Simulation summary

According to MACE-MPA-0 (machine-learned potential), a neutral Sr vacancy defect (Vac_Sr) in SrGa₂O₄ (strontium gallate) [I4̄2d, #122] (28-atom cell, μi = μi(pure element)) has a defect formation energy of 7.78 eV.
At the DFT-r2SCAN level, La2PoO2 [I4/mmm] shows an O 2p orbital occupancy per atom of 4.7 and an O 2p-band center vs. VBM (occupied states) of -3.71 eV.
According to r2SCAN with HSE06 band edges, a crystalline Mo/ZrO₂ gate stack, with 7 interfacial O atoms per nm² (remark: a learned potential made the glass; doubtful) has a hole barrier height of 3.519 eV.
At the DFT-r2SCAN level, a (202̄1)-oriented surface of Ba₂Cd₆Sn₃ [P6̄2m, #189] shows a surface formation energy of 0.62 J/m^2.
At the DFT-HSE06 level, a Cd atom occupying an In lattice site (Cd_In) in ordered PdIn₀.₅Ga₀.₅ [P4/mmm, #123] (site fraction 1/8) shows a substitution energy of 0.01 eV.
According to DFT-r2SCAN, BaCuP [I4₁md, #109] has a magnitude of e²qQ/h at the Cu site of 65.7 MHz, a maximum copper nuclear quadrupole resonance (NQR) frequency of 32.9 MHz, an electric field gradient Vzz at P of -5.81 ×10²¹ V/m² and a P-site field-gradient asymmetry parameter of 0.23.
According to DFT-r2SCAN, Y₂Ag₂Se₃S [Cm, #8] has a band center of the strongest IR absorption of 140 cm⁻¹, an intensity of the strongest infrared line of 426 km/mol, a sum of infrared (IR) band intensities of 2834 km/mol and a highest polar longitudinal optical phonon frequency of 300 cm⁻¹.
At the HSEsol level, LaEuPo₂ [P4/mmm, #123] shows an average volume per atom of 35.7 Å3/atom.
According to r2SCAN+rVV10, a-In-Zn-O (cation ratio In:Zn = 90:10) (remark: a learned potential made the glass) has a mean Born effective charge of indium of 3.23 e, a mean Born effective charge of oxygen of -2.15 e and a mean Born effective charge of zinc of 2.15 e.
At the r2SCAN with HSE06 band edges level, a Li atom occupying a Mg lattice site (Li_Mg) in kieserite (MgSO₄·H₂O) (remark: further charges may be stable) shows a number of unpaired electrons (q = 0) of 1 and a number of unpaired electrons (q = -1) of 0.00.
According to GLLB-SC, chalcopyrite magnesium silicon arsenide (+1.6% equibiaxial strain in (100), other strain components zero) has a theoretical smallest valence-to-conduction band gap at the same k-point of 2.367 eV. Experiment gives unstrained MgSiAs2 (I-42d) a band gap of 1.83 eV.
According to r2SCAN+rVV10, a (010)-oriented surface of RbCaBr₃ (rubidium calcium bromide) [Pnma, #62] (half a layer of RbBr termination above Br) has a surface formation energy of 0.41 J/m^2.